When Cs2InBrF4 (space group P4/mmm) is calculated with r2SCAN+rVV10, the ρ is 4.73 g cm⁻³ and the E$_{coh}$ is 3.89 eV/atom.

We ran GGA-PBEsol on 6H-SiC (space group No. 186) (+1.6% equibiaxial strain in (11$\bar{2}$0)) and found that its relative change in the (11$\bar{2}$0) interplanar spacing is -0.495 %.

We ran HSE on zinc-blende CdTe (space group F-43m) and found that its calculated min. direct gap is 1.57 eV. In the lab, it shows a band gap of 1.45 eV (298 K).

We ran HSE on orthorhombic O2 Rb2 Zn1 (space group No. 72) and found that its calculated band gap is 3.57 eV.

When monoclinic Cl2 V1 (space group No. 15) is calculated with r2SCAN+U, the calculated band gap is 2.51 eV.

We ran r²SCAN on tetragonal Hg1 S2 Sn4 Te3 (space group No. 107) (at 1 GPa) and found that its calculated band gap is 0.00 eV.

We ran r2SCAN+U on monoclinic Mn1 O6 Tb1 W1 (space group No. 4) (remark: 4f moments left out) and found that its total magnetic moment per atom is 0.00 μ_B/atom.

When monoclinic I1 Nb1 O2 (space group No. 11) is calculated with derived from a calculation of effective masses (r2SCAN on HSE06+D3's structure, without spin-orbit coupling), the average in-plane electron effective mass (r2SCAN) is 0.58 m0.

We ran GGA-PBEsol on tetragonal Ge1 Hf2 (space group No. 140) (+1.5% equibiaxial strain in (001)) and found that its N(E) within ~0.2 eV of E$_F$ is 0.398 states/eV per atom, its polarization-averaged intraband plasma energy is 3.656 eV, its bare in-plane plasma frequency ω$_p$,ab is 2.716 eV, its ω$_p$ ∥ c is 5.036 eV, its ρ$_{0λ}$ averaged over transport directions is 18.59 10⁻¹⁶ Ω m² and its ρλ figure of merit for basal-plane transport is 30.86 10⁻¹⁶ Ω m².

When trigonal F9 Hg3 Rb2 (space group No. 164) is calculated with r²SCAN, the ρ is 5.94 g cm⁻³, the E$_{coh}$ is 2.71 eV/atom and the electronic density of states at the Fermi level N(E$_F$) is 0.267 per eV per atom.

We ran GGA-PBE on orthorhombic As1 K1 Li2 (space group No. 59) and found that its calculated band gap is 0.69 eV.

We ran r2SCAN+rVV10 on RbLaSe2 (space group R-3m) and found that its ρ is 4.72 g cm⁻³, its formation energy with respect to competing phases is -142 meV/atom and its E$_{coh}$ is 4.70 eV/atom.

When orthorhombic I1 In1 O1 (space group No. 59) is calculated with r²SCAN, the calculated min. direct gap is 1.86 eV.

We ran GGA-PBE on Hf2GeO6 (space group Immm) (remark: doubtful) and found that its average ε$_∞$ is 6.290 and its directionally averaged long-wavelength refractive index is 2.508.

We ran r²SCAN on monoclinic Se1 Sn1 (space group No. 12) and found that its cell volume per atom is 28.6 Å³/atom. When Se1 Sn1 (Fm-3m) is measured, the volume is 27.27 Å³/atom (diffraction).

When hexagonal Pd1 Po1 (space group No. 194) is calculated with r²SCAN, the heat of formation is -0.28 eV/atom.